DFT results

ordered Hf0.125Zr0.875 (No. 71) by r2SCAN, quasi-harmonic to first order, at constant pressure, with the electrons' part, if any -> constant-pressure heat capacity Cp at 300 K computed with the r2SCAN functional 25.0 J/(mol K)
niobium disulphide (NbS2) (No. 136) by PBEsol+DMFT -> electronic heat capacity coefficient 4.677 mJ/(mol K²) [measured: NbS2 (P63/mmc): Sommerfeld coefficient = 18.39 mJ/(mol K²) (below 10 K, from the heat capacity, on a polycrystal)]
CaMgSnO4 (No. 74) by r2SCAN meta-GGA -> isochoric heat capacity CV at T = 50 K 14.0 J/(mol K), isochoric heat capacity CV at T = 100 K 48.3 J/(mol K), isochoric heat capacity CV at T = 200 K 105.7 J/(mol K), isochoric heat capacity CV at T = 298 K 135.1 J/(mol K), isochoric heat capacity CV at T = 600 K 163.1 J/(mol K), isochoric heat capacity CV at T = 1000 K 170.1 J/(mol K)
BaCu3 (No. 166) by r2SCAN meta-GGA -> energy above hull (E_hull) 0.0 meV per atom, cohesive energy 3.46 eV atom⁻¹, DOS at the Fermi level 0.41 per eV per atom, band-structure Sommerfeld coefficient γ_band 3.84 mJ/(mol K²), crystal density 6.38 g cm⁻³
PdSn in which bismuth replaces 6 of 12 tin atoms by r2SCAN meta-GGA -> (V_compound − V_elements)/V_elements -11.4 %, enthalpy of formation -0.409 eV/atom, E(compound) − E(competing phases) 0.031 eV/atom
TaMn2B4 (No. 71) by r2SCAN meta-GGA -> isochoric heat capacity CV at T = 50 K 7.7 J/(mol K), isochoric heat capacity CV at T = 100 K 36.4 J/(mol K), isochoric heat capacity CV at T = 200 K 85.4 J/(mol K), isochoric heat capacity CV at T = 298 K 117.6 J/(mol K), isochoric heat capacity CV at T = 600 K 156.1 J/(mol K), isochoric heat capacity CV at T = 1000 K 167.3 J/(mol K)
Mo3CP2 (No. 155) by r2SCAN meta-GGA -> average linear thermal expansion coefficient at 300 K 5.574 ppm/K, mode-averaged Grüneisen parameter at T = 300 K 1.630, heat capacity Cp at 300 K 125.46 J/(mol K), third-law entropy at 298.15 K 117.24 J/(mol K)
RhAl (P42/mmc) by PBEsol+DMFT -> electronic heat capacity coefficient 2.800 mJ/(mol K²)
melt-quenched amorphous Al0.38Si0.31B0.16Mg0.15O0.962N0.412 by r2SCAN+rVV10 (remark: a learned potential made the glass) -> phonon entropy at 300 K 1.54 k_B per atom, zero-point energy (ZPE) 102 meV per atom
AgS2 (No. 205) by r2SCAN+rVV10, harmonic, at constant volume -> harmonic heat capacity at 298 K by r2SCAN 68.4 J/(mol K)
SrSbF (P21/m) by r2SCAN+rVV10 -> energy above hull (E_hull) 75 meV per atom, cohesive energy 4.35 eV atom⁻¹, DOS at the Fermi level 0.12 per eV per atom, band-structure Sommerfeld coefficient γ_band 0.87 mJ/(mol K²), crystal density 5.06 g cm⁻³, ΔEf with SOC -2.476 eV atom⁻¹
Ba2Ti4O9F2 (No. 12) by r2SCAN meta-GGA -> isochoric heat capacity CV at T = 50 K 49 J/(mol K), isochoric heat capacity CV at T = 100 K 139 J/(mol K), isochoric heat capacity CV at T = 200 K 269 J/(mol K), isochoric heat capacity CV at T = 298 K 333 J/(mol K), isochoric heat capacity CV at T = 600 K 396 J/(mol K), isochoric heat capacity CV at T = 1000 K 413 J/(mol K)
Cu2GeTe3 (Imm2) by PET-OMAD-S (machine-learned potential) -> lowest zone-center optical phonon frequency (negative if imaginary) 42.84 cm⁻¹, average linear thermal expansion coefficient at 300 K 8.604 ppm/K, mode-averaged Grüneisen parameter at T = 300 K 0.943, heat capacity Cp at 300 K 145.14 J/(mol K), third-law entropy at 298.15 K 251.64 J/(mol K) [measured: Cu2GeTe3 (phase not stated): standard entropy = 236 J/(mol K) (298 K, EMF)]
Mn2VS4 (No. 2) by r2SCAN meta-GGA -> isochoric heat capacity CV at T = 50 K 30.1 J/(mol K), isochoric heat capacity CV at T = 100 K 84.0 J/(mol K), isochoric heat capacity CV at T = 200 K 139.3 J/(mol K), isochoric heat capacity CV at T = 298 K 156.8 J/(mol K), isochoric heat capacity CV at T = 600 K 170.1 J/(mol K), isochoric heat capacity CV at T = 1000 K 172.9 J/(mol K)
Fe3Ti2Si (No. 164) by r2SCAN meta-GGA -> average linear thermal expansion coefficient at 300 K 6.485 ppm/K, mode-averaged Grüneisen parameter at T = 300 K 1.509, heat capacity Cp at 300 K 129.30 J/(mol K)
Ca3AuAl3Sn2 (No. 189) by r2SCAN meta-GGA -> energy above hull (E_hull) 16 meV per atom, cohesive energy 3.61 eV atom⁻¹, DOS at the Fermi level 0.17 per eV per atom, band-structure Sommerfeld coefficient γ_band 3.60 mJ/(mol K²), crystal density 5.09 g cm⁻³, ΔEf with SOC -0.628 eV atom⁻¹